r2SCAN gives 10H-zinc monosulfide (remark: signs depend on the cell's orientation) an e15 of -0.08 C/m2, an e31 of -0.09 C/m2 and an e33 of 0.16 C/m2. r2SCAN predicts that CoPtAl6 (space group P-6m2, hexagonal) has a calculated energy band gap of 0.00 eV. r2SCAN gives TaNbFe2 (space group Fm-3m, cubic) a tantalum site moment of -0.36 Bohr magnetons, a niobium site moment of -0.36 Bohr magnetons and an iron site moment of 1.70 Bohr magnetons. GW (G0W0 from r2SCAN) predicts that ZnHgSSe (space group P3m1) has a calculated lowest direct bandgap of 1.168 eV. N12 predicts that LaY3Ni4 (space group Cm, monoclinic) has a density of states within about 0.4 eV of the Fermi energy of 0.795 states/eV per atom. r2SCAN gives a neutral Ar interstitial in CsNa2Bi (space group R-3m) (32-atom cell) a maximum change in position of a host atom of 0.872 Å. r2SCAN predicts that Nb3VSe6 (space group P6322, hexagonal) has a vanadium site moment of 1.97 Bohr magnetons. PBEsol gives a V_Ni⁰ center in CoFeNiO4 (space group Imma, orthorhombic) (supercell size: 28 atoms, reference: pure elements) (remark: doubtful) an E_form of 1.59 eV. PBEsol predicts that Ru2Ni2Co (space group Immm) has a softest optical mode frequency at q = 0 (negative if unstable) of 121.9 cm⁻¹. r2SCAN predicts that Mn2Ga5 (space group P4/mbm, tetragonal) has a lattice parameter along the a axis of 8.800 Å, a length of lattice vector c of 2.693 Å, a density of 7.302 g/cm^3, an average nearest-neighbor distance of 2.625 Å, a distance from manganese to the closest atom in its first coordination shell of 2.603 Å and a maximum first-shell Mn–neighbour separation r_max of 2.722 Å. Experimentally, Mn2Ga5 (P4/mbm) has a = 8.803, c = 2.694 Å (Mn2Hg5 type). r2SCAN predicts that BaYOsO6 (space group P312) has a calculated energy band gap of 0.13 eV. HSE06+SOC predicts that AlSb/ZnTe on AlSb(110) (remark: this method failed a lab check: barrier for electrons) has a conduction band offset (ZnTe relative to AlSb) of -0.0759 eV. PBEsol gives a V_Th⁰ center in Th3P4-type Th3Sb4 (supercell size: 28 atoms, chemical potential limit: Sb-rich) (remark: doubtful) an E_form of 1.72 eV. HSE06 predicts that aluminium antimonate (AlSbO4) (space group Pbcn, orthorhombic) has a calculated smallest valence-to-conduction band separation at the same k-point of 3.34 eV. HSE06+SOC predicts that holes in Li2Sb (space group P-62c, hexagonal) has a S at carrier concentration 1e+18 cm⁻³ and T = 900 K of 10 μV K⁻¹, a S at carrier concentration 1e+19 cm⁻³ and T = 900 K of 10 μV K⁻¹, a S at carrier concentration 1e+20 cm⁻³ and T = 900 K of 9 μV K⁻¹ and a S at carrier concentration 1e+21 cm⁻³ and T = 900 K of 0 μV K⁻¹. r2SCAN gives PdPt2Ag6 (space group C2/m, monoclinic) a Fermi-level DOS including spin-orbit effects of 0.34 per eV per atom. r2SCAN predicts that BaAc2H8 (space group Immm, orthorhombic) has an electron effective mass of 1.10 m_0. r2SCAN+rVV10 gives BaMo6Te3S3 (space group P-6) an imaginary dielectric function ε2 (interband only) at 3 eV of 14 and an imaginary dielectric function ε2 (interband only) at 5 eV of 11. r2SCAN+SOC predicts that Mn3Pd12Si (space group P4/mmm, tetragonal) has a magnetic anisotropy constant K of -0.26 MJ/m³, a magnetic anisotropy energy (MAE) of -0.13 meV per magnetic atom and a spin magnetization of 0.73 T. r2SCAN+rVV10 predicts that C22H30CoN12O8 (space group P-1, triclinic) has an energy above the hull (EAH) of 190 meV/atom, a cohesive energy of 4.75 eV/atom and a density of 1.67 g/cm^3. r2SCAN gives Ca3BN3 (space group P4/mmm) a Vzz(B) of -3.49 ×10²¹ V/m², an EFG asymmetry (B) of 0.00, a B quadrupolar coupling magnitude of 3.43 MHz and a highest B NQR frequency of 1.71 MHz. r2SCAN predicts that Y3Zn3Ga (space group Imm2, orthorhombic) has a density of states at the Fermi level of 0.75 per eV per atom. r2SCAN gives Ti12TaSn3 (space group Pmmm) a tantalum site moment of 0.06 Bohr magnetons. r2SCAN+rVV10 predicts that NiAs-type lanthanum monoiodide has an EFG asymmetry (La) of 0.00 and an EFG asymmetry (I) of 0.00. r2SCAN gives LiInMo2O8 (space group C2/c) an In quadrupolar coupling magnitude of 89.4 MHz, a highest In NQR frequency of 14.5 MHz, a Vzz(Mo) of 10.0 ×10²¹ V/m², an EFG asymmetry (Mo) of 0.82, a Mo quadrupolar coupling magnitude of 5.34 MHz and a highest Mo NQR frequency of 1.46 MHz. r2SCAN+U predicts that NaBa3MoO6 (space group C2/c, monoclinic) has an effective electron mass at 21° to the ab-plane normal of 0.98 m_0, an effective electron mass at 13° to the [10−1] direction of 1.9 m_0 and a me* along b of 3.8 m_0. PBEsol predicts that HfZr3Zn4 (space group Im-3m, cubic) has a softest optical mode frequency at q = 0 (negative if unstable) of 59.51 cm⁻¹. r2SCAN+rVV10 gives Li2HfI6 (space group R-3) a Vzz(Li) of -0.007 ×10²¹ V/m², an EFG asymmetry (Li) of 0.00, a Li quadrupolar coupling magnitude of 0.0068 MHz, a highest Li NQR frequency of 0.0034 MHz, a Vzz(Hf) of -1.18 ×10²¹ V/m² and an EFG asymmetry (Hf) of 0.00. r2SCAN gives monoclinic Cu2SiS3 (space group Cc, monoclinic) (biaxially strained by -1.5% in the (001) plane) (remark: doubtful) an electron effective mass of 0.30 m_0. PBEsol gives Nb3Se4 (space group P63/m, hexagonal) a volume per atom of 21.2 Å³/atom. In the lab, it shows a volume of 21.48 Å³/atom (diffraction). r2SCAN predicts that IrAl3 (space group P42/mnm, tetragonal) has a Drude plasma energy ħΩ_p of 0.78 eV, a square root of the mean-square Fermi velocity of 2.64 ×10⁵ m/s, a ρ·λ of 231 ×10⁻¹⁶ Ω m², a minimum plasma energy ħω_p of 0.70 eV, a max. plasma freq. of 0.91 eV and a best-axis ρλ of 173 ×10⁻¹⁶ Ω m². r2SCAN+U gives Gd6NpO12 (space group R-3, rhombohedral) a net spin moment of 0.05 μ_B/atom.